Crystal	Space group	System	Theory	Remark	top zone-centre optical mode [cm⁻¹]	measured
L12 LuPd3	-	-	DFT (LDA)	without LO-TO splitting	190	-
HfTa2CN2	P3m1	-	DFT-PBEsol	without LO-TO splitting	652	-
CuAuH2Se2	P2/c	-	r²SCAN+D4	without LO-TO splitting	1894	-
RuPtAgAl	F-43m	-	DFT-r2SCAN	without LO-TO splitting	251	-
TiNbRu2	P4/mmm	-	DFT-PBEsol	without LO-TO splitting	297	-
KCuThTeS2	Cmcm	-	DFT-r2SCAN	without LO-TO splitting	276	-
Ga2AlSb3	I-4m2	-	PET-OMAD-S (machine-learned potential)	without LO-TO splitting	325	-
LiAsCl6	R-3	-	PET-MAD-S 1.6+D3(BJ) (machine-learned potential)	without LO-TO splitting	324	-
PbBr2	P-62m	-	r²SCAN+rVV10	without LO-TO splitting	159	-
KSnP	P63mc	-	DFT (LDA)	without LO-TO splitting	316	-
CuSe2	Pa-3	-	PET-OMAD-S (machine-learned potential)	without LO-TO splitting	243	-
zinc blende GaAs	F-43m	-	PET-OMAD-S (machine-learned potential)	without LO-TO splitting	255	highest zone-centre phonon 269.1 cm⁻¹ (polycrystal, 295 K, micro-Raman)
CdCN2	R-3m	-	DFT-PBEsol	without LO-TO splitting	2042	-
Ba2N	R-3m	+2% biaxial strain in the (0001) plane	optB88-vdW	without LO-TO splitting	309	-
wurtzite CdS	-	-	DFT (LDA)	without LO-TO splitting	302	CdS (F-43m): highest zone-centre phonon 246 cm⁻¹ (film, 4.1 nm, 100 K, in situ resonant Raman)
zinc-blende BP	F-43m	-0.5% uniaxial strain along [110]	DFT-PBEsol	without LO-TO splitting	816	unstrained BP (zinc blende, F-43m): highest zone-centre phonon 794 cm⁻¹ (300 K, Raman scattering)
GaBPSb	P3m1	-	DFT-PBEsol	without LO-TO splitting	669	-
hcp Hf	P63/mmc	-	CHGNet 0.3.0 (machine-learned potential)	without LO-TO splitting	93	-
TaZr2C2N	P3m1	-	DFT-PBEsol	without LO-TO splitting	607	-
InBNP	P3m1	-	DFT (LDA)	without LO-TO splitting	953	-
Ag3Sn	Pm-3m	-	PET-OMAD-S (machine-learned potential)	without LO-TO splitting	162	-
rock salt BaS	Fm-3m	under 1.5 GPa	DFT (LDA)	without LO-TO splitting	163	BaS (Fm-3m) at ambient pressure: highest zone-centre phonon 150 cm⁻¹ (infrared reflection TO mode)
PbClF	F-43m	-	DFT-r2SCAN	without LO-TO splitting	201	-
Heusler HfPd2Al	Fm-3m	-	DFT (LDA)	without LO-TO splitting	243	-
matlockite-type SrClF	P4/nmm	-	DFT-r2SCAN	without LO-TO splitting	314	-
CoPt	C2/m	-	DFT-PBEsol	without LO-TO splitting	240	-
CaF2-type NiSi2	-	under 4 GPa	DFT-PBE	without LO-TO splitting	333	-
LiScMg2Sn2	P-4m2	-	r²SCAN+rVV10	without LO-TO splitting	287	-
hexagonal TiB2	-	-	DFT-r2SCAN	without LO-TO splitting	892	-
TlCuTe	Pnma	-	DFT-r2SCAN	without LO-TO splitting	192	-
Zn2(TeO3)Cl2	P21/c	-	r²SCAN+D4	without LO-TO splitting	796	-
HP-Bi2O3	-	-	r²SCAN+rVV10	without LO-TO splitting	564	-